We ran HSE06 + spin-orbit coupling on holes in rock-salt PbTe and found that its Seebeck coefficient (1e+18 cm⁻³ doping, 300 K) is 292 μV K⁻¹, its Seebeck coefficient (1e+19 cm⁻³ doping, 300 K) is 147 μV K⁻¹, its Seebeck coefficient (1e+20 cm⁻³ doping, 300 K) is 133 μV K⁻¹ and its Seebeck coefficient (1e+21 cm⁻³ doping, 300 K) is 49 μV K⁻¹.
In the lab, RuLa2LiO6 (P21/c) shows a = 5.553, b = 5.601 Å (295 K, powder X-ray diffraction, on the paper's own axes). We ran r2SCAN on monoclinic RuLa2LiO6 [P21/c] (under uniaxial strain of -2% in the [100] direction) and found that its a is 5.434 Å, its b-axis length is 5.706 Å, its length of lattice vector c is 9.554 Å, its density ρ is 6.554 g cm⁻³, its average distance from each atom to its closest neighbor is 2.055 Å and its minimum first-shell distance around Ru is 1.950 Å.
We ran r2SCAN on Cs2PdO2 [Immm] and found that its effective mass of electrons is 1.25 m₀.
We ran r²SCAN+rVV10 with HSE06 band edges on a Bi-on-Tl antisite (Bi_Tl) in rhombohedral BiTlS2 [R-3m] (under the most favorable growth conditions for the defect) and found that its defect formation energy of the +2 charge state for EF at the valence band edge is -0.58 eV, its defect formation energy of the +1 charge state for EF at the valence band edge is 0.25 eV and its defect formation energy of the 0 charge state for EF at the valence band edge is 1.08 eV.
We ran PBEsol+DMFT on monoclinic NiCaBa [P21/m] (under uniaxial strain of +1% in the [100] direction) and found that its calculated band gap is 0.00 eV.
When TiSiO4 [F-43m] is calculated with HSE06, the calculated band gap is 5.86 eV.
We ran r2SCAN on tetragonal Fe2MnS4 [I-4] and found that its V/N is 21.3 Å³/atom.
When orthorhombic Ba3AsP [Cmmm] is calculated with r²SCAN+rVV10, the dNN(Ba–P) is 3.14 Å and the dNN(Ba–As) is 3.23 Å.
We ran r²SCAN+rVV10 on the (10-10) surface of DyAl3Cl12 [P3112] (ending in 2 Cl over 2 Al, 4 Cl, 2 Cl, Dy (out of DyCl2) and 4 Cl, from the bulk band edges) (remark: 4f levels left out) and found that its surface ionization energy is 8.88 eV.
When tetragonal PuLiF4 [I41/a] is calculated with r²SCAN shifted to the HSE06 gap, the n∞ is 1.55, the high-frequency dielectric constant is 2.39, the n(589 nm) is 1.56, the static electronic birefringence is 0.029, the double refraction for 589 nm light is 0.030 and the Abbe number is 74.
We ran r²SCAN+rVV10 on trigonal Zr3Te2S4 [P3m1] and found that its EF-referenced center of mass of the occupied S 3p partial DOS is -3.89 eV.
When tetragonal BiSnPd2La [P4/nmm] is calculated with r2SCAN, the dNN(Pd–Sn) is 2.67 Å, the dNN(Pd–Bi) is 2.68 Å and the dNN(La–Bi) is 3.51 Å.
We ran r2SCAN on a neutral Ba-site vacancy (V_Ba) (8-fold site) in tetragonal LaMg5Ba4 [P4/mmm] (calculated in a cell of 40 atoms) and found that its avg. 1NN radial relaxation around the defect (+ outward, − inward) is -0.775 Å and its maximum host-atom displacement is 0.784 Å.
When orthorhombic Sc4P3Se [Cmmm] is calculated with r2SCAN, the electron–phonon coupling constant λ is 0.18, the partial λ of the lowest three phonon branches relative to λ_tot is 10 %, the superconducting transition temperature is 0.00 K, the superconducting critical temperature Tc (anisotropic calculation) is 0.00 K, the phonon-enhanced Sommerfeld coefficient is 5.0 mJ/(K² mol of formula units) and the N_↑(EF) + N_↓(EF) is 0.23 per eV per atom.
We ran r²SCAN+U shifted to the HSE06 gap on orthorhombic CaMnO4B [Pnma] and found that its direct absorption edge (α = 1 μm⁻¹) is 3.73 eV, its calculated absorption onset relative to the band gap is 0.27 eV, its direct absorption edge (α = 10 μm⁻¹) is 4.17 eV, its direct contribution to the absorption coefficient at 589 nm is 0.00 per μm and its ideal PCE at 0.5 μm absorber thickness (direct transitions only) is 0.5 %.
When tetragonal AlTlSe2 [I4/mcm] is calculated with r²SCAN+rVV10, the density ρ is 6.25 g cm⁻³.
We ran r2SCAN on monoclinic MoTa12O33 [C2] and found that its density-of-states mass of conduction electrons is 0.95 m₀, its CB effective density of states at room temperature is 2.3e+19 cm^-3, its gap to the next-higher conduction band is 0.05 eV, its effective mass of holes is 12 m₀, its density of states effective mass of holes is 8.2 m₀ and its effective valence band density of states (300 K) is 5.9e+20 cm^-3.
When triclinic C12H10O16Tb2 [P-1] is calculated with r²SCAN+rVV10, the elastic tensor component C45 is 6.8 GPa, the elastic tensor component C46 is 2.0 GPa and the elastic tensor component C56 is 6.8 GPa.
We ran r²SCAN+rVV10 on hexagonal NH4MgBr3 [P63] and found that its electron effective mass in the ab plane is 0.33 m₀ and its me*[001] is 0.34 m₀.
When Mg3Rh3Ge [R-3m] is calculated with r2SCAN, the shear modulus G is 69 GPa and the elastic modulus is 175 GPa.
We ran r²SCAN with HSE06 band edges on O vacancy in Tm2Ti2O7 [Fd-3m] (site 48f at 0.42 0.12 0.12, in the growth that favours it most) (remark: further charges may be stable) and found that its defect formation energy at mid-gap is -1.03 eV.
We ran r2SCAN on KV3O8 [P21/m] and found that its max. polar LO freq. is 1074 1/cm.
We ran r²SCAN+rVV10 on rhombohedral Sn3GeTe4 [R3m] and found that its calculated minimum direct band gap is 0.24 eV and its calculated band gap with SOC is 0.08 eV.
In experiments on CO2 (Pa-3), the volume is 14.82 Å³/atom (150 K, diffraction). We ran HSE06+D3 on CO2 [P42/mnm] (started as P42/mnm) (remark: doubtful: two programs disagree under rVV10) and found that its V/N is 15.1 Å³/atom.